DFT results

Within HSE06, NaAsTe2 (R-3m, #166) is found to have a theoretical lowest direct bandgap of 1.55 eV. HfTi2Cr3Ge3 (P21/c, #14) was studied in r2SCAN, where its net magnetic moment μ equals 0.00 μB/atom. Within AM05, NbRu2Al (Fm-3m) is found to have a mean atomic volume of 14.4 Å³/atom. Measurements on it find a volume of 14.43 Å³/atom (diffraction). Pb5Hg2Br10 (Amm2, #38) was studied in r2SCAN+rVV10, where its ρ_calc equals 7.13 g/cm^3, its energy relative to the most stable decomposition products equals 44 meV per atom and its energy of cohesion equals 2.76 eV per atom. VNbCN (P3m1, #156) was studied in PET-MAD-S 1.6 (machine-learned potential), where its B0 equals 267 GPa. Within LDA, MgZn2O3 (I4/mmm, #139) (-1.5% uniaxial strain parallel to [001]) is found to have a mean atomic volume of 9.3 Å³/atom. ZrGeAs (P4/nmm, #129) was studied in r2SCAN, where its mean atomic volume equals 18.9 Å³/atom. 3R-zirconium(II) chloride (R3m, #160) was studied in HSE06+D3 (remark: without LO-TO splitting), where its highest optical phonon frequency at Γ equals 360 cm⁻¹. Within r2SCAN, for one domain at 0 K, LiNbWO6 (R3, #146) is found to have a magnitude of d33 along [001] of 9.6 pC/N. Within PBEsol, Zr2H3 (Ia-3d, #230) is found to have an E_f of -0.57 eV per atom. Within r2SCAN, Al3BO6 (P21, #4) is found to have a rigidity modulus of 146.2 GPa and an elastic modulus (E) of 362 GPa. Within WC, fluorite-type AuGa2 (remark: without LO-TO splitting) is found to have a highest optical phonon frequency at Γ of 151 cm⁻¹.